Calculated properties

compound & symmetry & functional & result & expt. \\
\hline
α-NaAlO2 & R-3m & r2SCAN & modulus of rigidity (G) 107 GPa; E 260 GPa & - \\
Cu3Mn3S8 & R-3m & r2SCAN & modulus of rigidity (G) 34.0 GPa; E 90.0 GPa; ν 0.32; calculated density 4.30 g cm⁻³; B 85.4 GPa; universal anisotropy 0.74 & - \\
Sc2Mn2Ge2C & I4/mmm & r2SCAN & modulus of rigidity (G) 67.2 GPa; E 164 GPa; ν 0.22; calculated density 5.40 g cm⁻³; B 97.2 GPa; universal anisotropy 0.50 & - \\
BaB8 & Im-3m & r2SCAN & modulus of rigidity (G) 128 GPa; E 299 GPa & - \\
CuSn2 & Fm-3m & r2SCAN & modulus of rigidity (G) 12.6 GPa; E 35.7 GPa; ν 0.42; calculated density 7.53 g cm⁻³; B 72.2 GPa; universal anisotropy 3.9 & - \\
Zr3NbC4 & C2/m & r2SCAN & modulus of rigidity (G) 190 GPa; E 455 GPa & - \\
Ti2Si2O7 & C2/m & r2SCAN+rVV10 & modulus of rigidity (G) 75 GPa; E 198 GPa & - \\
pyrochlore lanthanum zirconate & - & r2SCAN & modulus of rigidity (G) 89 GPa; E 228 GPa & shear modulus 94.2 GPa (pyrochlore, ceramic, 298 K, fully dense value, ultrasonic pulse-echo), Young's modulus 239 GPa (powder) \\
MgAu5Zn & P4/mmm & r2SCAN & modulus of rigidity (G) 18.3 GPa; E 52.3 GPa; ν 0.43; calculated density 14.4 g cm⁻³; B 120 GPa; universal anisotropy 1.7 & - \\
Y6Mg5Sn & Cmmm & r2SCAN & modulus of rigidity (G) 29.3 GPa; E 73.2 GPa; ν 0.25; calculated density 3.94 g cm⁻³; B 48.5 GPa; universal anisotropy 2.5 & - \\
Ag2CrF6 & P-1 & r2SCAN+U & modulus of rigidity (G) 9.5 GPa; E 26.4 GPa; ν 0.39; calculated density 5.23 g cm⁻³; B 32.6 GPa; universal anisotropy 16 & - \\
Y2FeRh4B4 & Fmmm & r2SCAN & modulus of rigidity (G) 108 GPa; E 274 GPa; ν 0.27; calculated density 8.04 g cm⁻³; B 196 GPa; universal anisotropy 0.20 & - \\
ScPt6Zn & P4/mmm & r2SCAN & modulus of rigidity (G) 89.8 GPa; E 238 GPa; ν 0.32; calculated density 17.4 g cm⁻³; B 227 GPa; universal anisotropy 0.37 & - \\
LaRhAl3 & I4mm & r2SCAN & modulus of rigidity (G) 38.0 GPa; E 100 GPa; ν 0.32; calculated density 5.32 g cm⁻³; B 91.1 GPa; universal anisotropy 0.14 & - \\
Ca2FeTeO6 & P21/c & r2SCAN+U & modulus of rigidity (G) 63 GPa; E 165 GPa & - \\
RbNaO & P4/nmm & r2SCAN & modulus of rigidity (G) 17.8 GPa; E 46.6 GPa; ν 0.31; calculated density 3.88 g cm⁻³; B 40.2 GPa; universal anisotropy 0.57 & - \\
CrSeS & P63mc & r2SCAN+rVV10 & modulus of rigidity (G) 23.5 GPa; E 59.0 GPa; ν 0.25; calculated density 4.85 g cm⁻³; B 31.2 GPa; universal anisotropy 4.8 & - \\
MnNi2Al3 & Cmmm & r2SCAN & modulus of rigidity (G) 64 GPa; E 167 GPa & - \\
Fe2Al3 & I4/mmm & r2SCAN & modulus of rigidity (G) 101 GPa; E 239 GPa & - \\
CsTeSe3 & P21/c & r2SCAN+rVV10 & modulus of rigidity (G) 9.0 GPa; E 23.1 GPa; ν 0.29; calculated density 4.92 g cm⁻³; B 18.2 GPa; universal anisotropy 1.6 & - \\
Ca2VO3 & Immm & r2SCAN+U & modulus of rigidity (G) 76 GPa; E 188 GPa & - \\
Co3RuGa4 & Pmmm & r2SCAN & modulus of rigidity (G) 100 GPa; E 252 GPa & - \\
Ca4Al2Si2O11 & C2 & r2SCAN & modulus of rigidity (G) 88.8 GPa; E 223 GPa; ν 0.26; calculated density 3.62 g cm⁻³; B 153 GPa; universal anisotropy 0.56 & - \\
ordered Hf0.25Zr0.5Ti0.25 & I-4m2 & r2SCAN & modulus of rigidity (G) 32.7 GPa; E 87.6 GPa; ν 0.34; calculated density 7.84 g cm⁻³; B 91.4 GPa; universal anisotropy 2.8 & - \\